Calculated properties

With r2SCAN meta-GGA, we obtain for rhombohedral SrBa<sub>2</sub>SbO<sub>6</sub> (No. 148) a Ba 5d projected DOS at the Fermi level (states/eV per Ba atom) of 0.078, a Sr 4d projected DOS at the Fermi level (states/eV per Sr atom) of 0.036, a Sb 5s projected DOS at the Fermi level (states/eV per Sb atom) of 0.00, a Sb 5p projected DOS at the Fermi level (states/eV per Sb atom) of 0.005 and an O 2p projected DOS at the Fermi level (states/eV per O atom) of 0.92. Calculations on the I4/mmm Ba<sub>2</sub>ZrO<sub>4</sub> (001)/Cmcm CaPtO<sub>3</sub> (010) heterojunction with r2SCAN+rVV10 with HSE06 band edges yield a hole barrier from Ba<sub>2</sub>ZrO<sub>4</sub> into CaPtO<sub>3</sub> of -0.56 eV and an electron barrier from CaPtO<sub>3</sub> into Ba<sub>2</sub>ZrO<sub>4</sub> of 0.94 eV. Calculations on orthorhombic LuPrSe<sub>3</sub> (No. 63) with optB86b-vdW yield a volume of 26.0 Å³ per atom. In the lab, LuPrSe3 (Cmcm) shows a volume of 25.67 Å³/atom (193 K, diffraction). With HSE06+SOC, we obtain for AuTe2I (Pmma) an intrinsic thermopower at room temperature of 5 μV K⁻¹, an intrinsic thermopower at 600 K of 14 μV K⁻¹ and an intrinsic thermopower at 900 K of 18 μV K⁻¹. With r2SCAN meta-GGA, we obtain for orthorhombic Mg<sub>2</sub>CaBa<sub>8</sub> (No. 71) a NN Ba–Ba separation of 3.84 Å, a minimum barium–magnesium bond distance d<sub>min</sub> of 3.89 Å and a minimum barium–calcium bond distance d<sub>min</sub> of 3.91 Å. Calculations on rhombohedral GeC (germanium carbide) (No. 160) with DFT (PBEsol) yield an E<sub>form</sub> of 0.37 eV per atom. Calculations on the point defect V<sub>Be</sub> in tetragonal Be<sub>2</sub>GeSiP<sub>4</sub> (No. 82) (Wyckoff 2c, x = 0, y = 0.5, z = 0.25, in the chemical potential limit that most favors the defect) with r2SCAN with HSE06 band edges (remark: further charges may be stable) yield a defect formation energy of the +2 charge state for E<sub>F</sub> at the valence band edge of 1.76 eV, a defect formation energy of the +1 charge state for E<sub>F</sub> at the valence band edge of 2.35 eV and a defect formation energy of the -2 charge state for E<sub>F</sub> at the valence band edge of 4.06 eV. With r2SCAN+rVV10, we obtain for the (301) facet of cubic Na<sub>3</sub>SbS<sub>3</sub> (sodium thioantimonate(III)) (No. 198) a surface energy γ of 0.45 J/m^2. With r2SCAN meta-GGA, we obtain for TiAu4Zn (C2/m) an E<sub>form</sub> of -0.32 eV per atom. With HSE06 hybrid DFT, we obtain for Ni3Au (I4/mmm) (remark: doubtful: the run may have ended in a false, metastable or unconverged electronic or spin state) a magnetization M of 0.66 μB per atom. In experiments on Ni0.75Au0.25 (alloy, Fm-3m), the saturation moment per atom is 0.32 μB (quenched solid solution, from saturation magnetisation extrapolated to 0 K). Calculations on trigonal MgGeF<sub>6</sub> (magnesium hexafluorogermanate) (No. 149) with HSE06 hybrid DFT yield a calculated energy band gap of 8.55 eV. With r2SCAN with HSE06 band edges, we obtain for Hg vacancy in AgHg2GaS4 (I-42m) (in the growth that favours it most) (remark: further charges may be stable) a defect formation energy of the +4 charge state for E<sub>F</sub> at the valence band edge of 0.59 eV, a defect formation energy of the +2 charge state for E<sub>F</sub> at the valence band edge of 0.78 eV, a defect formation energy of the 0 charge state for E<sub>F</sub> at the valence band edge of 1.73 eV, a defect formation energy of the -1 charge state for E<sub>F</sub> at the valence band edge of 2.20 eV and a defect formation energy of the -2 charge state for E<sub>F</sub> at the valence band edge of 2.70 eV. With r2SCAN meta-GGA, we obtain for Ca8NiZn2 (C2/m) a B<sub>0</sub> of 22 GPa. With r2SCAN meta-GGA, we obtain for trigonal Ta<sub>4</sub>Ca<sub>5</sub>O<sub>15</sub> (No. 165) a √⟨u²⟩ per Cartesian component for Ca at 0 K of 0.049 Å, a √⟨u²⟩ per Cartesian component for Ta at 0 K of 0.026 Å and a √⟨u²⟩ per Cartesian component for O at 0 K of 0.057 Å. Calculations on monoclinic CaOBr<sub>2</sub> (No. 8) with r2SCAN shifted to the HSE06 gap yield a direct-transition absorption onset at α = 1 × 10⁴ cm⁻¹ of 3.92 eV, a calculated E<sub>onset</sub> − E<sub>g</sub> of 0.42 eV, a direct-transition absorption onset at α = 10 × 10⁴ cm⁻¹ of 4.34 eV, a direct optical absorption coefficient α at λ = 589 nm of 0.00 per μm and an ideal solar cell efficiency for a 0.5 μm thick absorber with direct absorption only of 0.1 %. Calculations on monoclinic V<sub>2</sub>NpCsO<sub>8</sub> (No. 12) with r2SCAN shifted to the HSE06 gap yield an index of refraction for b-polarized light (589 nm) of 1.95, a 589 nm index of refraction with vibration direction nearly normal to (001) of 1.95 and a refractive index at 589 nm in a direction 5° from the a axis of 2.01. With HSE06 hybrid DFT, we obtain for the point defect P<sub>O</sub> in a-La<sub>40</sub>O<sub>60</sub> (at.%) (avg. over sites) (remark: this method failed its lab check; a learned potential made the glass) a charge-state transition level (+/0) referenced to the VBM of 3.21 eV, a charge-state transition level (+/0) under the CBM of 1.60 eV, a charge-state transition level (0/-) referenced to the VBM of 2.27 eV, a charge-state transition level (0/-) under the CBM of 2.54 eV, a charge-state transition level (+/-) referenced to the VBM of 2.74 eV and a charge-state transition level (+/-) under the CBM of 2.07 eV. With r2SCAN meta-GGA, we obtain for ZrPdCuSi2 (I-4m2) a mean Bader atomic volume of zirconium of 14.5 Å3, a mean Bader atomic volume of palladium of 17.9 Å3, a mean Bader atomic volume of copper of 12.2 Å3 and a mean Bader atomic volume of silicon of 15.2 Å3. With HSE06 hybrid DFT, we obtain for tetragonal AlSrGeF (No. 129) a phonon mean-free-path at a normalised accumulated thermal conductivity of 0.5 at room temperature (Peierls–Boltzmann equation, HSE06) of 13.0 nm and a HSE06-BTE ratio of four-phonon to total scattering for heat-conducting modes at room temperature of 8.4 %. With r2SCAN+SOC, we obtain for the (11-20) facet of rhombohedral Nb<sub>3</sub>ZrC<sub>3</sub> (No. 160) (thickness t = 4.7 Å) (remark: doubtful: it includes the strain energy of another functional's geometry) a surface energy γ of 2.91 J/m^2. With r2SCAN meta-GGA, we obtain for Ag2ZnZr2F14 (C2/m) a zz component of the Ag electric-field-gradient tensor in its principal axis system of -16.6 ×10²¹ V/m², a quadrupole asymmetry parameter for silver of 0.48, a zz component of the Zn electric-field-gradient tensor in its principal axis system of -1.58 ×10²¹ V/m², a quadrupole asymmetry parameter for zinc of 0.78, a magnitude of e²qQ/h at the Zn site of 4.66 MHz and a highest zero-field quadrupole resonance frequency of the Zn nuclei of 1.28 MHz. With r2SCAN meta-GGA, we obtain for rhombohedral Zn<sub>2</sub>PtBa (No. 166) an E<sub>form</sub> of -0.59 eV per atom. Calculations on P4/mmm MnGa(101) on P6/mmm SrAg5(10-10) with r2SCAN+rVV10 yield a work of separation W<sub>sep</sub> of 1.77 J/m^2, a minimum distance across the interface d<sub>min</sub> of 2.61 Å and a CPD of 0.46 eV. With r2SCAN meta-GGA, we obtain for hexagonal Ir<sub>2</sub>AcBa<sub>3</sub>O<sub>9</sub> (No. 194) a zz component of the Ac electric-field-gradient tensor in its principal axis system of -33.5 ×10²¹ V/m² and a quadrupole asymmetry parameter for actinium of 0.00. Calculations on trigonal NpHgSrI<sub>6</sub> (No. 149) with r2SCAN+rVV10 yield an E<sub>form</sub> of -1.20 eV per atom. Calculations on Pt4Cu3Sb (I4/mmm) with r2SCAN meta-GGA yield a R(450 nm) of 55 %, a R(550 nm) of 54 %, a R(633 nm) of 58 % and a R(650 nm) of 58 %. Calculations on rhombohedral Nb<sub>2</sub>TaC<sub>2</sub> (No. 166) with DFT (PBEsol) yield a lowest zone-centre optic mode frequency (negative when imaginary) of 134.6 1/cm, a phonon-limited basal-plane resistivity at room temperature of 18.91 micro-ohm cm, a 300 K lattice-scattering resistivity along c of 11.95 micro-ohm cm, a λ<sub>ep</sub> of 0.384 and an electronic mean free path at room temperature of 8.426 nm. Calculations on the (110) facet of orthorhombic WSr<sub>3</sub>N<sub>4</sub> (No. 31) with band alignment in G0W0 (on r2SCAN's bands) (remark: about 0.5 eV more on a face of like energy) yield a surface G₀W₀ ionization energy (IE) of the lowest-energy facet of 3.17 eV and a surface G0W0 electron affinity of -0.17 eV. Calculations on Zn2Ga3AlO8 (R-3m) with SevenNet-l3i5 (machine-learned potential) yield a modulus of rigidity (Hill average) of 76.07 GPa, a Young's modulus (Voigt–Reuss–Hill average) of 199.1 GPa, an elastic stiffness constant C<sub>11</sub> of 297.1 GPa, an elastic stiffness constant C<sub>12</sub> of 126.7 GPa, an elastic stiffness constant C<sub>13</sub> of 101.1 GPa and an elastic stiffness constant C<sub>33</sub> of 306.6 GPa. Calculations on the (0001) facet of trigonal Rh<sub>2</sub>Ir<sub>7</sub> (No. 162) (thickness t = 13.2 Å) with HSE06 hybrid DFT yield a WF of 5.56 eV. With r2SCAN+rVV10, we obtain for monoclinic SnGa<sub>6</sub>Te<sub>10</sub> (No. 5) a B<sub>0</sub> of 23 GPa. When SnGa6Te10 (P3121) is measured, the bulk modulus is 21.6 GPa (polycrystal, 97% dense, 298 K, ultrasonic). With HSE06 hybrid DFT, we obtain for the (001) surface of PbBiO(AsO4) (C2/m) (ending in O over As, from the bulk band edges) a conduction band minimum below the vacuum level of 4.83 eV.